Calculated properties

Within r²SCAN, MgNi2O4 (I41/amd) is found to have a total magnetic moment per atom of 0.29 μB/atom.

Within r²SCAN+U, Rb₂UI₂Br₄ (C2/m, #12) is found to have a magnitude of the U spin magnetic moment with spin-orbit coupling of 1.86 Bohr magnetons and a total spin mag. moment incl. SO coupling of 1.91 μB per formula unit.

Within r²SCAN, cubic rhodium bismuth antimonide Rh<sub>4</sub>BiSb<sub>12</sub> (Im-3) is found to have an optical reflectivity R at 450 nm of 58 %, an optical reflectivity R at 550 nm of 55 %, an optical reflectivity R at 633 nm of 53 % and an optical reflectivity R at 650 nm of 53 %.

Within r²SCAN shifted to the HSE06 gap, tetragonal gallium aluminum phosphide GaAlP<sub>2</sub> (P-4m2) is found to have a long-wavelength refractive index of 2.84, a high-frequency dielectric constant ε<sub>∞</sub> of 8.09, a n at 589 nm of 3.08, a long-wavelength Δn of 0.004, a Δn(589 nm) of 0.005 and an optical absorption edge at 1 μm⁻¹ (direct transitions only) of 2.64 eV.

Within PET-OMAD-S (machine-learned potential), černýite (copper cadmium tin sulphide) (+2.4% uniaxial deformation along [001], cell otherwise fixed) is found to have a min. optical phonon freq. at Γ (imag. as negative) of 64.41 cm-1.

a cubic CaO(100)/rhombohedral LaAlO<sub>3</sub>(01-12) stack was studied in r²SCAN+rVV10, where its shortest interatomic distance across the interface equals 2.29 Å.

Within r²SCAN+rVV10, orthorhombic Ba<sub>3</sub>Te<sub>2</sub>Se (Immm) is found to have an energy above hull (E<sub>hull</sub>) of 17 meV atom⁻¹, a cohesive energy of the solid of 4.59 eV per atom, a calculated density of 5.07 g/cm³ and an E<sub>form</sub> (SOC) of -2.187 eV per atom.

Within HSE, monoclinic strontium hafnium vanadium oxide SrHfV<sub>2</sub>O<sub>8</sub> (C2/m) is found to have a calculated VBM–CBM gap of 4.61 eV.

Sn migration by the interstitial mechanism in GaAs (zinc-blende, charge +2) was studied in RPA+ on HSE06's orbitals, where its E<sub>m</sub> (3D) equals 1.20 eV.

Within HSE, Cs2(UO2)2(SeO4)3 (P-421m) is found to have a calculated lowest direct bandgap of 4.54 eV, a calculated band gap including spin-orbit coupling of 4.32 eV and a calculated min. direct gap (incl. SOC) of 4.32 eV.

Within HSE06+SOC, conduction electrons in tetragonal Ag<sub>2</sub>BeGeSe<sub>4</sub> (I-4) is found to have a 300 K Seebeck coefficient when doped to 1e+18 carriers per cubic centimeter of -260 μV K⁻¹, a 300 K Seebeck coefficient when doped to 1e+19 carriers per cubic centimeter of -98 μV K⁻¹ and a 300 K Seebeck coefficient when doped to 1e+20 carriers per cubic centimeter of -57 μV K⁻¹.

In the lab, Sn3SSe5 (alloy, P-3m1) shows an optical gap of 1.41 eV (300 K, piezoreflectance). trigonal Sn<sub>3</sub>SSe<sub>5</sub> (P3m1) was studied in HSE, where its calculated VBM–CBM gap equals 0.97 eV.